Calculations on Cs2H2SSe (space group P-1) (at 1.5 GPa) with MGGAC yield a calculated band gap Eg of 3.82 eV. With GGA-PBEsol, we obtain for Ca2AuGa3 (space group Cm) a formation energy per atom of -0.65 eV atom⁻¹. With HSE, we obtain for tetragonal Ir3CoCa2Ge4 (space group #115) a highest Co on-site moment magnitude within atom-centered spheres of 1.72 Bohr magnetons. Calculations on tetragonal NiYB4 (space group #139) with r²SCAN yield a distance between nearest boron atoms of 1.68 Å, a closest Ni–B contact distance of 2.07 Å and a closest Y–B contact distance of 2.76 Å. Calculations on monoclinic SrSb2 (space group #11) with r2SCAN with spin–orbit coupling (remark: The undoped crystal's own electrons and holes change the coefficient by 10 μV/K or more up to 10¹⁹ per cm³ at 300 K, up to 10²⁰ at 600 K and up to 10²⁰ at 900 K, and the second set's often at heavier doping and lower temperature too. Those values, of which some even have their sign reversed, hang on the gap, and on giving electrons and holes the same relaxation time. r2SCAN usually makes a gap too narrow. HSE06 gives these bands a gap of 0.07 eV) yield an electrical conductivity per relaxation time σ/τ of the undoped material at 300 K of 1.4 ×10¹⁸ per Ω m s, an electrical conductivity per relaxation time σ/τ of the undoped material at 600 K of 6.6 ×10¹⁸ per Ω m s and an electrical conductivity per relaxation time σ/τ of the undoped material at 900 K of 14 ×10¹⁸ per Ω m s. With r²SCAN, we obtain for monoclinic IrAg3F6 (space group #14) an E_above_hull of 13 meV per atom, an E_coh of 3.45 eV atom⁻¹, a ρ_calc of 7.33 g cm⁻³ and a heat of formation with spin-orbit effects included of -1.354 eV atom⁻¹. Calculations on trigonal MnNiSe2 (space group #164) (at 600 K) with r²SCAN yield a lattice component of thermal conductivity (κl) of 1.8 W/m-K, a κL (isotopically pure) of 1.8 W/m-K, a κL at 100 nm grain size of 1.7 W/m-K, a thermal diffusivity due to phonons of 0.80 mm²/s, a CV of 2.30 MJ/(m³ K) and a heat-capacity-weighted anharmonic phonon linewidth as a percentage of frequency of 5.6. With r2SCAN+rVV10, we obtain for triclinic Ta4BaS8 (space group #2) an electric field gradient Vzz at Ba of -18.5 ×10²¹ V/m², a quadrupole asymmetry parameter for barium of 0.40, a Ba quadrupolar coupling constant CQ (absolute value) of 105 MHz and a max. NQR freq. (Ba) of 54.1 MHz. With rVV10, we obtain for h-gallium telluride (+1.8% shear strain between [11-20] and [1-100]) a calculated band gap Eg of 0.00 eV. In experiments on GaTe (P63/mmc), the smallest direct gap is 1.45 eV (film, optical transmission). With HSE, we obtain for monoclinic PuAgCsBr5 (space group #15) a calculated min. direct gap of 3.19 eV. Calculations on Cd2Sn3O8 (space group C2/m) with HSE yield a lowest optical-branch frequency at the BZ center (negative for an imaginary mode) of 91.16 cm⁻¹. Calculations on the (10-2) surface plane of monoclinic silver zinc phosphate (space group #14) (O-terminated, with ZnO beneath) with r²SCAN yield a surface energy γ of 0.51 J m⁻².